DFT results

| crystal | space group | case | method | cell volume per atom [Å³ per atom] | experiment |
|---|---|---|---|---|---|
| PaBaCsO4 | No. 107 | - | r2SCAN | 19.9 | - |
| AuPt | No. 129 | superlattice, 2/2 stacking | EAM (force field) | 16.2 | - |
| Mo5Ti3 | No. 123 | - | HSE12s | 15.5 | - |
| GaPtRuNb | No. 119 | - | r2SCAN | 15.1 | - |
| Cu2RhTi2Ge2Si2 | No. 62 | - | r2SCAN | 14.2 | - |
| PdTl2Cl4 | No. 123 | - | r²SCAN+rVV10 | 29.6 | volume 31.39 Å³/atom (diffraction) |
| NiBa3O4 | No. 167 | - | PET-OMat-S (machine-learned potential) | 19.2 | - |
| C24H32Br2N4O6 | No. 2 | - | r²SCAN+rVV10 | 9.2 | - |
| LiAsI4 | No. 15 | - | r²SCAN+rVV10 | 34.1 | - |
| MoW5Ta | No. 42 | - | MACE-MPA-0 (machine-learned potential) | 16.3 | - |
| Cu4SrP3 | No. 123 | - | r2SCAN | 15.3 | - |
| NbTe4 | P4/mcc | +0.75% uniaxial strain along [001] | r2SCAN | 30.4 | unstrained NbTe4 (P4/mcc): volume 27.67 Å³/atom (diffraction) |
| AlPdLu | No. 62 | - | PBEsol | 18.5 | - |
| ordered Hf0.5Zr0.5C | No. 123 | - | PBEsol | 12.5 | - |
| Na2RbBN2 | No. 139 | - | MS1 | 16.0 | - |
| B3 beryllium selenide | - | biaxial ε_∥ = +1.2%, (111) plane | CAM-B3LYP | 17.4 | - |
| Ir3LuBa4O12 | No. 166 | - | r2SCAN | 14.4 | - |
| SrCa5Te6 | C2/m | - | r²SCAN+rVV10 | 32.8 | - |
| Bi3Ba5O | No. 140 | - | r²SCAN+rVV10 | 38.3 | - |
| Cr2AgK3O8 | No. 164 | - | r2SCAN | 15.7 | - |
| iron diboride (FeB2) | No. 62 | - | PBEsol | 7.0 | FeB2 (P6/mmm): volume 8.12 Å³/atom (diffraction) |
| NiNpAsN | No. 129 | - | r2SCAN | 15.5 | - |
| AgRbS3 | No. 15 | - | r²SCAN+rVV10 | 25.9 | - |
| RbLi2CuS2 | I4/mmm | - | MACE-MPA-0 (machine-learned potential) | 22.7 | - |